Calculated properties

As measured, ZnO (P63mc) has a highest zone-centre phonon of 552 cm⁻¹ (the silent B1 mode, at 10 K, by inelastic neutron scattering, on a single crystal). Within PET-OMat-S+D3(BJ) (machine-learned potential), B3 zinc oxide (remark: without LO-TO splitting) is found to have a highest Γ-point phonon frequency of 378 1/cm. Within r2SCAN+rVV10, ScThSb in I4/mmm is found to have a total magnetic moment per atom of 0.00 μB/atom. Within at 1064 nm, r2SCAN carried to HSE06's gap by Miller's rule, calcium silicon nitride in I-42d (wavelength: 1064) is found to have a maximum phase-matched d_eff at 1064 nm of 0.00 pm/V, a phase-matched figure of merit d_eff²/n³ at 1064 nm of 0.00 pm²/V², a Kurtz–Perry effective NLO coefficient d_KP at a fundamental wavelength of 1064 nm of 3.78 pm/V and a largest second-harmonic d coefficient for all-parallel polarisations at a fundamental wavelength of 1064 nm of 5.16 pm/V. Within PET-MAD, a (101) slab of ZnRhLa in Pnma is found to have a non-dissociative CH4 adsorption energy for structures optimised and evaluated with a machine-learning interatomic potential of -0.27 eV and a CH4 dissociation final-state energy E_FS (adjacent fragments, ML potential energies and geometries) of -0.41 eV.